Task: estimate the r2SCAN result for Ni2IrSn (P4/mmm).
Answer: electrons per atom (filled shells, Ni 3d) 8.8, band centre from the Fermi level (filled shells, Ni 3d) -1.86 eV, electrons per atom (filled shells, Ir 5d) 8.2, band centre from the Fermi level (filled shells, Ir 5d) -2.87 eV, electrons per atom (filled shells, Sn 5s) 1.4 and band centre from the Fermi level (filled shells, Sn 5s) -8.61 eV

Q: What does r2SCAN+rVV10 give for La3As2Te (#71)?
A: The mean Bader basin volume (La) is 23.5 Å³, the mean Bader basin volume (As) is 36.5 Å³ and the mean Bader basin volume (Te) is 41.0 Å³.

Task: estimate the r2SCAN+rVV10 result for the (110) surface of Cu2ZnSnTe3Se (#8) (terminated by half a plane of Te, with Zn beneath and, on the other side, terminated by half a plane of Te, with Cu beneath).
Answer: mean surface energy 0.63 J/m² and mean tensile surface stress averaged over directions 0.5 N/m

Q: What does HSE06 give for Nd2NiO4 (#138)?
A: The electronic permittivity is 4.48, the refractive index is 2.12, the birefringence is 0.067, the reflectance below the gap is 0.128 and the electronic polarisability is 11.8 Å³ per formula unit.

In the lab, Cu2S (chalcocite, P21/c) shows a density of 5.7 g/cm³ (specific gravity). In the lab, Cu2S (phase not stated) shows a cohesive energy of 3.55 eV per atom (heats of formation).
Task: estimate the r2SCAN+rVV10 result for cuprous sulfide (Cu2S) (#178) (non-spin-polarized).
Answer: density 5.58 g/cm³, cohesive energy 3.93 eV/atom and states at Fermi level 0.017 per eV per atom

Task: estimate the r2SCAN result for CaAl2 (#74).
Answer: states at the Fermi level per eV per atom of its element (Ca 3d) 0.31 and states at the Fermi level per eV per atom of its element (Al 3p) 0.21

Task: estimate the r2SCAN+U result for MgNi4O8 (#166).
Answer: net moment 0.00 μB/atom

Task: estimate the r2SCAN+rVV10 result for AgPS (#62).
Answer: bulk modulus 65 GPa

Q: What does r2SCAN give for the (100) surface of calcium cyanamide (CaCN2) (#62) (N-terminated, with C beneath)?
A: The surface energy is 0.53 J/m2.

Task: estimate the HSE06 result for Ga4SnSb2Te (#42).
Answer: volume 29.4 Å³/atom

Task: estimate the r2SCAN+U result for RbBiCu2F8 (#97).
Answer: energy above hull 33 meV/atom, density 5.31 g/cm³ and formation energy with spin-orbit coupling -2.264 eV/atom

In the lab, GaTe0.5Se0.5 (alloy, monoclinic, C2/m) shows a band gap of 1.8 eV (nanostructure, photoluminescence).
Q: What does HSE06+D3 give for Ga2TeSe (P3m1) (P3m1 order with 33% unlike pairs)?
A: The theoretical band gap is 0.98 eV.

Task: estimate the r2SCAN result for VCr2Si (#131).
Answer: absorption of a small sphere in water (400 to 700 nm) 8.4 μm²/μm³ and absorption of a small sphere in water (700 to 1350 nm) 2.7 μm²/μm³

Q: What does r2SCAN+rVV10 give for SrSn2As2 (#166)?
A: The sunlight absorbed by an opaque piece is 53 %, the daylight through a 10 nm film is 24 %, the width of hyperbolic range is 0.00 eV and the mean interband ε2 from 800 to 2500 nm is 9.3.

Task: estimate the r2SCAN+rVV10 result for a random alloy of SnS1.256O0.744 (#164) (remark: The cell didn't keep the structure that is given, since its atoms lie 0.36 Å (rms) from their sites, so its values are those of a distorted form).
Answer: mixing energy 52.1 meV/atom, interaction parameter 0.335 eV per shared site, density 4.51 g/cm³ and volume above Vegard's law 10.6 %

Q: What does HSE06 give for LiPbZrVO6 (#146)?
A: The theoretical least direct gap is 2.96 eV.

Task: estimate the r2SCAN result for the (331) surface of half-Heusler FeTiTe (non-spin-polarized) (remark: may be polar).
Answer: surface energy 1.77 J/m2

Q: What does r2SCAN give for ScNiB4 (#55)?
A: The shear modulus is 156 GPa and the Young's modulus is 378 GPa.

Experiment gives Ca2Sb2O7 (Imma) a bulk modulus of 154.6 GPa (295 K, high-pressure X-ray diffraction to 9.23 GPa).
Task: estimate the r2SCAN result for pyrochlore calcium pyroantimonate.
Answer: bulk modulus 164 GPa

Task: estimate the r2SCAN result for SrCoNi2 (#166).
Answer: mean Bader charge (Sr) 1.34 e, mean Bader charge (Co) -0.21 e and mean Bader charge (Ni) -0.56 e

Task: estimate the r2SCAN result for LiAc3Ru2O9 (#164).
Answer: site moments (Ru) 1.10 μB

Task: estimate the r2SCAN result for Ba6Sr3Mg (P21/m).
Answer: log moment slope with log volume -0.02 and hydrostatic bulk modulus 10.1 GPa

Q: What does r2SCAN give for Ca3Zn4Sn4 (#71)?
A: The states at the Fermi level is 0.16 per eV per atom.

Q: What does HSE06 give for Ca2LaGaN (#123)?
A: The bulk modulus is 56 GPa.